DFT results

Formula	Symmetry	Case	Functional	Remark	Result	measured
Ba4Ta2O9	P63/m	-	DFT (r2SCAN)	-	barium 5p occupation number per atom 5.9; normalized first moment of the occupied Ba 5p projected density of states about the VBM -10.53 eV; tantalum 5d occupation number per atom 2.4; normalized first moment of the occupied Ta 5d projected density of states about the VBM -2.95 eV; oxygen 2p occupation number per atom 5.1; normalized first moment of the occupied O 2p projected density of states about the VBM -1.61 eV	-
monoclinic La$_{6}$NiOs$_{2}$Br$_{3}$	#12	-	r2SCAN+rVV10	-	bulk resistivity times mean free path along the axis where the product is largest 308 ×10⁻¹⁶ Ω m²	-
Rb2Cr4O13	P21/c	-	DFT (r2SCAN)	-	volume per atom 16.9 Å3/atom	volume 16.96 Å³/atom (diffraction)
monoclinic C$_{10}$H$_{5}$F$_{5}$Fe	#11	-	r2SCAN+rVV10	-	volume per atom 10.2 Å3/atom	volume 10.81 Å³/atom (100 K, diffraction)
monoclinic In$_{6}$AlSb$_{7}$	#8	Pb at the In position (PbIn) (site 4 of 6), 1 of 18 replaced	DFT (LDA)	doubtful: it includes the strain energy of another functional's geometry	substitution energy 0.95 eV	-
tetragonal ScTa$_{4}$Fe$_{5}$	#123	-	hybrid DFT (HSE06)	-	average DOS within approximately ±0.2 eV of the Fermi level 0.278 states/eV per atom; spin polarization near E$_{F}$ 59.25 %; maximum site-projected spin moment 1.988 Bohr magnetons	-
beta-Ga2O3	C2/m	Li on Ga's site next to Zn on Ga's site	hybrid DFT (HSE06)	the host may rearrange around Li_Ga–Zn_Ga(+1)	total magnetic moment in charge state +1 2 Bohr magnetons	-
cubic Ba$_{2}$Ca$_{6}$Pt	#225	-	DFT (r2SCAN)	-	normalized volume derivative of the magnetic moment, (V/M)(dM/dV) 5.48; bulk modulus 15.2 GPa	-
monoclinic Cs$_{4}$SiGeS$_{6}$	#8	under 4 GPa	PET-MAD-S 1.6+D3(BJ) (machine-learned potential)	-	min. optical phonon freq. at Γ (imag. as negative) 15.61 cm⁻¹	-
rhombohedral bismuth magnesium titanate	#146	-	DFT (r2SCAN)	-	gravimetric heat capacity at constant volume (298 K) 0.341 J/(g K)	-
trigonal Cs$_{3}$AcTa$_{2}$O$_{8}$	#164	-	r2SCAN shifted to the HSE06 gap	-	lowest photon energy with direct absorption coefficient α$_{dir}$ ≥ 1 μm⁻¹ 6.27 eV; theoretical absorption edge offset above E$_{g}$ 0.47 eV; lowest photon energy with direct absorption coefficient α$_{dir}$ ≥ 10 μm⁻¹ 6.80 eV; α$_{dir}$(589 nm) 0.00 per μm; ideal solar conversion efficiency of a 0.5 micron thick PV cell without phonon-assisted absorption 0.0 %	-
hexagonal TiSiC$_{2}$	#186	-	PET-OMat-S (machine-learned potential)	without LO-TO splitting	highest optical phonon frequency at Γ 780 cm⁻¹	-